Calculated properties

formula	symmetry	case	functional	remark	result	experiment
Ag$_2$HgSiS$_4$	Pmn2$_1$	Sb substituting for Hg, on 1 of 4 sublattice sites	HSE06 hybrid DFT	-	computed widest gap near the Fermi level 1.101 eV; computed gap between filled and empty levels 1.101 eV; net spin moment of the cell 1 μB; largest spin moment on one atom 0.496 μB	-
LiCa2TcH6	Fm-3m	neutral Tc-on-Li antisite, 40-atom cell	HSE06 hybrid DFT	-	computed widest gap near the Fermi level 2.195 eV; computed gap between filled and empty levels 2.195 eV	-
Ag$_2$ZnSnS$_4$	I$\bar{4}$2m	-	DD-RSH-CAM	-	computed widest gap near the Fermi level 1.718 eV; computed gap between filled and empty levels 1.718 eV	-
hexagonal perovskite Ba$_5$Nb$_4$O$_{15}$	-	-	WC	-	computed widest gap near the Fermi level 2.846 eV; computed gap between filled and empty levels 2.846 eV	optical gap 3.91 eV (at an unstated temperature, from the onset of diffuse reflectance, on a powder)
In2Al2As3Sb	Pmm2	P substituting for As (site 3 of 3), 1 in 12	TM	-	computed widest gap near the Fermi level 0.621 eV; computed gap between filled and empty levels 0.621 eV	-
Ba2TlNbO6	I4/m	In substituting for Tl, 1 in 4	HSE06 hybrid DFT	-	computed widest gap near the Fermi level 3.684 eV; computed gap between filled and empty levels 3.684 eV	-
chalcopyrite ZnGeP$_2$	-	Se substituting for Zn, on 1 of 8 sublattice sites	DD-RSH-CAM	-	computed widest gap near the Fermi level 1.440 eV; computed gap between filled and empty levels 1.440 eV	undoped ZnGeP2 (chalcopyrite, I-42d): band gap 2.2 eV (298 K)
Sn$_3$As$_2$Se$_6$	P$\bar{3}$	Ag substituting for Sn (6-fold site), on 1 of 9 sublattice sites	r2SCAN meta-GGA	-	computed widest gap near the Fermi level 0.720 eV; computed gap between filled and empty levels 0.000 eV	-
Te$_2$O$_3$F$_2$	P$\bar{1}$	P substituting for O (site 3 of 3), on 1 of 12 sublattice sites	HISS	-	computed widest gap near the Fermi level 2.437 eV; computed gap between filled and empty levels 2.437 eV; net spin moment of the cell 1 μB; largest spin moment on one atom 0.582 μB	-
CuZnF5	C2/c	neutral F vacancy (site 3 of 3), 28-atom cell	r2SCAN meta-GGA	not the ground state	computed widest gap near the Fermi level 2.692 eV; computed gap between filled and empty levels 0.092 eV	-
Sn$_2$S$_3$Se	C2	Sb substituting for S (site 2 of 2), on 1 of 18 sublattice sites	HSE06 hybrid DFT	-	computed widest gap near the Fermi level 1.615 eV; computed gap between filled and empty levels 1.615 eV; net spin moment of the cell 1 μB; largest spin moment on one atom 0.551 μB	-
Zr$_2$Br$_3$Cl$_3$	P$\bar{6}$2m	-	SOGGA	-	computed widest gap near the Fermi level 1.579 eV; computed gap between filled and empty levels 0.000 eV	-
SrB$_4$O$_7$	Pmn2$_1$	H substituting for O (site 3 of 4), on 1 of 28 sublattice sites	HSE06 hybrid DFT	-	computed widest gap near the Fermi level 4.326 eV; computed gap between filled and empty levels 2.714 eV; net spin moment of the cell 1 μB; largest spin moment on one atom 0.181 μB	undoped SrB4O7 (orthorhombic Pmn21): optical gap 10.33 eV (optical absorption edge)
chalcopyrite ZnSiAs$_2$	I$\bar{4}$2d	Br substituting for As, on 1 of 16 sublattice sites	r2SCAN meta-GGA	-	computed widest gap near the Fermi level 0.605 eV; computed gap between filled and empty levels 0.605 eV	undoped ZnSiAs2 (I-42d): band gap 1.74 eV (experimental pseudodirect gap quoted from Landolt-Börnstein)
MgZnHfO4	Imma	neutral Mg-on-Hf antisite, 28-atom cell	optB88-vdW	doubtful: the moment doesn't fit the electron count, so bands are partly filled on this k-mesh	computed widest gap near the Fermi level 3.393 eV; computed gap between filled and empty levels 0.000 eV	-
calcite CaCO$_3$	-	Si substituting for C, on 1 of 8 sublattice sites	HSE06 hybrid DFT	-	computed widest gap near the Fermi level 6.288 eV; computed gap between filled and empty levels 6.288 eV	-